Calculated properties

When interstitial Te (Te(i)) in LaSb3Te6 [P21/m, no. 11] (in the growth that favours it most) is calculated with r²SCAN+rVV10 with HSE06 band edges, the formation energy at the VBM for charge state +2 is 0.96 eV, the formation energy at the VBM for charge state +1 is 1.25 eV, the formation energy at the VBM for charge state 0 is 1.21 eV, the formation energy at the VBM for charge state -1 is 2.40 eV and the formation energy at the VBM for charge state -2 is 2.92 eV.
We ran r²SCAN with HSE06 band edges on ReZr on amorphous SiO2 (remark: a learned potential made the glass; doubtful) and found that its E_F − E_v at the interface is 5.582 eV.
When BaSnO3(110) covered by Sr2NBr(10-14) is calculated with r²SCAN+rVV10, the ideal work of separation (W_sep) is 0.861 J m⁻², the shortest nearest-neighbour distance across the interface is 2.39 Å and the interface dipole barrier is -1.39 eV.
We ran r²SCAN on a (001) slab of γ-lithium iron dioxide (4.1 Å film) and found that its surface energy γ is 0.95 J m⁻².
We ran r²SCAN+rVV10 on N2H7ScF4 [C2, no. 5] and found that its energy spacing of the two uppermost valence bands is 0.90 eV.
We ran r²SCAN+rVV10 on BiSnSb2 [R-3m, no. 166] and found that its ρλ product along the least favorable axis is 9.90 ×10⁻¹⁶ Ω m².
When 4H-stannic sulfide is calculated with mTASK, the computed energy gap is 2.34 eV. Measurements on it find a band gap of 2.22 eV (4-layer polytype, optical absorption).
When Mo6PCl17 [Imm2, no. 44] is calculated with r²SCAN+U+rVV10, the ΔE_hull is 198 meV/atom and the theoretical density is 3.44 g/cm^3.
We ran r²SCAN on CrTiC2 [R-3m, no. 166] and found that its mean atomic volume is 9.4 A^3/atom.
We ran GGA-PBEsol on Ti2HfSiO8 [Imm2, no. 44] and found that its mean atomic volume is 10.2 A^3/atom.
When BaGeN2 [I-42d, no. 122] is calculated with r²SCAN, the median energy of optical excitations is 6.863 eV.
When Sr2NiCuSb2 [P-6m2] is calculated with GGA-PBEsol, the average DOS within approximately ±0.2 eV of the Fermi level is 0.550 states/eV per atom, the Voigt–Reuss–Hill shear modulus is 32.32 GPa, the modulus of elasticity (Hill average) is 81.92 GPa, the C11 is 124.3 GPa, the C12 is 58.24 GPa and the C13 is 29.74 GPa.
When LaSrSi3 [Cmcm, no. 63] is calculated with r²SCAN, the unscreened Drude plasma energy is 3.12 eV, the lowest principal unscreened plasma frequency is 2.01 eV, the energy of the lowest plasmon mode is 13.38 eV, the opaque-surface solar absorptance α_sol is 47 %, the visible light transmittance of a 10 nm film is 40 % and the spectral extent of optical hyperbolicity is 0.00 eV.
When InTi3 [Pm-3n, no. 223] is calculated with r²SCAN, from the Fermi surface, the average plasma frequency is 1.98 eV.
When YGe3 [Cmcm] is calculated with r²SCAN, the S11 at 0 K is 8.82 1/TPa, the S22 at 0 K is 7.75 1/TPa, the S33 at 0 K is 7.40 1/TPa, the S12 at 0 K is -1.86 1/TPa, the S13 at 0 K is -2.21 1/TPa and the S23 at 0 K is -1.58 1/TPa.
When Mg5Sr [P6/mmm, no. 191] is calculated with r²SCAN, the magnetic moment is 0.00 μB/atom.
When MnMoV2B4 [Pmm2, no. 25] is calculated with r²SCAN+SOC, the orbital moment μ_L of Mo for spins parallel to the a axis is -0.002 μB and the orbital contribution to the Mo magnetic moment with spins oriented along the c axis is -0.002 μB.
We ran r²SCAN on Mn3Fe [Cmcm] and found that its Mn–Fe nearest-neighbor distance is 2.52 Å and its nearest-neighbour Mn–Mn distance is 2.54 Å.
When VMnMgO4 [C2221, no. 20] is calculated with r²SCAN+U, the magnitude of e²qQ/h at the V site is 6.33 MHz and the highest V NQR frequency is 1.34 MHz.
We ran r²SCAN on Y2Rh2Cu [Immm] and found that its mean Bader charge on yttrium atoms is 1.63 e, its mean Bader charge on rhodium atoms is -1.44 e and its mean Bader charge on copper atoms is -0.38 e.
We ran r²SCAN+D3(BJ)-ATM on a (100) slab of SnTe5 [P2/m, no. 10] (11.0 Å film) and found that its work function φ is 5.26 eV.
When the S–Li complex (S(O)–Li(Zn)) in zinc monoxide is calculated with HSE (remark: Li_Zn–S_O(+3) has rearranged away from the named sites; Li_Zn–S_O(+3) may not be converged), the metastable (4+/3+) thermodynamic transition level above the valence band edge is 0.18 eV, the metastable (4+/3+) thermodynamic transition level below the conduction band edge is 2.35 eV, the metastable (3+/2+) thermodynamic transition level above the valence band edge is 1.12 eV and the metastable (3+/2+) thermodynamic transition level below the conduction band edge is 1.41 eV.
We ran r²SCAN on Cu2Te2Se [P-1, no. 2] and found that its Fermi-level DOS projected onto Cu 3d orbitals (per eV per Cu atom) is 0.11, its Fermi-level DOS projected onto Te 5s orbitals (per eV per Te atom) is 0.008, its Fermi-level DOS projected onto Te 5p orbitals (per eV per Te atom) is 0.28 and its Fermi-level DOS projected onto Se 4p orbitals (per eV per Se atom) is 0.22.
We ran r²SCAN on LaRbFr2F6 [Fm-3m, no. 225] and found that its formation enthalpy is -3.48 eV atom⁻¹.
We ran r²SCAN on CoFe7 [I4/mmm, no. 139] and found that its Fe–Co nearest-neighbor distance is 2.46 Å and its nearest-neighbour Fe–Fe distance is 2.46 Å.
When PdNi3Sr2As4 [P-4m2, no. 115] is calculated with r²SCAN, the ε_1 at 633 nm is -6.2 and the imaginary part of the dielectric function at 633 nm is 9.1.
We ran r²SCAN on Ga2PtLa5 [Pbam, no. 55] and found that its La–Pt nearest-neighbor distance is 2.91 Å and its La–Ga nearest-neighbor distance is 3.24 Å.
When a (110) slab of GaPdRuSc [F-43m, no. 216] (terminated by GaPdRuSc over GaPdRuSc) is calculated with r²SCAN, the surface energy γ is 1.70 J m⁻².
We ran WC on Na2CdSnS4 [I-4] (+2.25% shear strain between [110] and [001]) and found that its computed energy gap is 1.88 eV.
When Ti2Ta2CN3 [Pm, no. 6] (on the lattice of Ta2W2CN3) is calculated with HSE, the average DOS within approximately ±0.2 eV of the Fermi level is 0.159 states/eV per atom, the spin polarisation of the electronic states near the Fermi level is -5.79 % and the maximum spin magnetic moment on a single atom is 0.635 μB.
We ran r²SCAN on V3Mn3Fe4Si2C2 [F-43m] and found that its mean atomic volume is 10.9 A^3/atom.
We ran HSE on Mo7FeS16 [P-6m2, no. 187] and found that its computed energy gap is 0.00 eV.